Calculated properties

With r2SCAN+U, we obtain for CaW<sub>3</sub>O<sub>9</sub> (space group P2<sub>1</sub>/m) a cell volume per atom of 12.5 Å³/atom.

With GGA-PBEsol, we obtain for PtPd<sub>2</sub>Ge<sub>4</sub>(11-20) (space group R-3m) (d<sub>slab</sub> = 9.8 Å) a density of states within about 0.2 eV of the Fermi energy of 0.369 states/eV per atom.

Calculations on CaAlSiO<sub>4</sub>F (space group C2/c) (temp. 300 K) with r²SCAN yield a κ<sub>lat</sub> (a axis) of 8.1 W m-1 K-1, a κ<sub>ph</sub> ∥ b of 7.6 W m-1 K-1 and a κ<sub>L</sub>,c of 5.9 W m-1 K-1.

Calculations on NiAs-type RhBi (space group P6<sub>3</sub>/mmc) with r²SCAN yield an EFG tensor eigenvalue V<sub>zz</sub> for Rh of -3.96 ×10²¹ V/m², a rhodium electric field gradient (EFG) asymmetry parameter of 0.00, an EFG tensor eigenvalue V<sub>zz</sub> for Bi of 20.3 ×10²¹ V/m², a bismuth electric field gradient (EFG) asymmetry parameter of 0.00, an absolute value of the nuclear quadrupole coupling constant of bismuth of 207 MHz and a position of the highest-frequency peak in the bismuth NQR spectrum of 34.6 MHz.

With r2SCAN+rVV10, we obtain for BN(110) [F-43m] covered by LaSb(100) [Fm-3m] a smallest cross-interface atomic separation of 2.53 angstrom and an interface dipole Δ of -0.55 eV.

Calculations on n-type carriers in Li<sub>3</sub>(TeO<sub>3</sub>)(OH) (space group P2<sub>1</sub>/m) with r2SCAN + spin-orbit coupling yield a Seebeck coefficient α for a doping density of 1e+18/cm³ at 600 K of -739 μV K⁻¹, a Seebeck coefficient α for a doping density of 1e+19/cm³ at 600 K of -541 μV K⁻¹, a Seebeck coefficient α for a doping density of 1e+20/cm³ at 600 K of -344 μV K⁻¹ and a Seebeck coefficient α for a doping density of 1e+21/cm³ at 600 K of -155 μV K⁻¹.

Calculations on elpasolite BiCs2F6Na (space group No. 225) with r²SCAN yield an n-type DOS effective mass of 7.5 mₑ, an effective DOS N<sub>c</sub> (T = 300 K) of 5.1e+20 cm⁻³, an energy of the next conduction band above the lowest one of 0.00 eV, an effective mass (holes) of 6.7 mₑ, a hole DOS mass m<sub>dh</sub> of 17 mₑ and an effective density of states at the valence band edge at 300 K of 1.8e+21 cm⁻³.

With r²SCAN, we obtain for YbTcO3 (space group R3c) an absolute value of the spin moment μ<sub>S</sub> at the Yb site (SOC included) of 0.45 μ_B, an absolute value of the spin moment μ<sub>S</sub> at the Tc site (SOC included) of 1.45 μ_B and a total spin moment M<sub>spin</sub> with spin–orbit coupling (SOC) of 2.90 μB per formula unit.

Calculations on γ-zirconium monohydride (+0.8% (001) biaxial strain) with PET-MAD-S 1.6 (machine-learned potential) yield a cell volume per atom of 13.3 Å³/atom. As measured, unstrained ZrH (P42/mmc) has a volume of 13.01 Å³/atom (diffraction).

With r2SCAN+U, we obtain for NaCeCu<sub>2</sub>F<sub>8</sub> (space group I422) an absolute value of the nuclear quadrupole coupling constant of copper of 69.9 MHz, a position of the highest-frequency peak in the copper NQR spectrum of 35.0 MHz, an EFG tensor eigenvalue V<sub>zz</sub> for F of 8.24 ×10²¹ V/m² and a fluorine electric field gradient (EFG) asymmetry parameter of 0.34.

With r²SCAN, we obtain for LiBaPd2Ge2 (space group P-3m1) an EFG tensor eigenvalue V<sub>zz</sub> for Li of 0.15 ×10²¹ V/m², a lithium electric field gradient (EFG) asymmetry parameter of 0.00, an absolute value of the nuclear quadrupole coupling constant of lithium of 0.146 MHz, a position of the highest-frequency peak in the lithium NQR spectrum of 0.073 MHz, an EFG tensor eigenvalue V<sub>zz</sub> for Ba of -5.04 ×10²¹ V/m² and a barium electric field gradient (EFG) asymmetry parameter of 0.00.

Calculations on perovskite sodium uranate(V) with r2SCAN+U yield a stiffness matrix element C<sub>11</sub> of 169 GPa, a stiffness matrix element C<sub>12</sub> of 46.8 GPa, a stiffness matrix element C<sub>13</sub> of 72.8 GPa, a stiffness matrix element C<sub>22</sub> of 209 GPa, a stiffness matrix element C<sub>23</sub> of 29.1 GPa and a stiffness matrix element C<sub>33</sub> of 156 GPa.

Calculations on ZnMoO<sub>4</sub> (zinc molybdate) (space group C2/m) with r²SCAN yield an n-type DOS effective mass of 4.1 mₑ, an effective DOS N<sub>c</sub> (T = 300 K) of 2.1e+20 cm⁻³, an energy of the next conduction band above the lowest one of 0.20 eV, an effective mass (holes) of 6.4 mₑ, a hole DOS mass m<sub>dh</sub> of 9.6 mₑ and an effective density of states at the valence band edge at 300 K of 7.5e+20 cm⁻³.

Calculations on MgHf<sub>2</sub>N<sub>3</sub> (space group Pnma) with r²SCAN yield a CIELAB lightness L* of 61, a CIE a* of 21, a colour coordinate b* of 42 and a C*<sub>ab</sub> of 47.

With r2SCAN + spin-orbit coupling, we obtain for CuMg<sub>2</sub>InS<sub>4</sub> (space group I-42m) a thermopower S (undoped, a direction, 900 K) of -707 μV K⁻¹ and an intrinsic S<sub>cc</sub>(900 K) of -772 μV K⁻¹.

With r2SCAN + spin-orbit coupling, we obtain for SrCa2Te3 (space group Immm) an intrinsic charge-carrier density (n<sub>i</sub>, 900 K) of 1.8e+15 cm⁻³.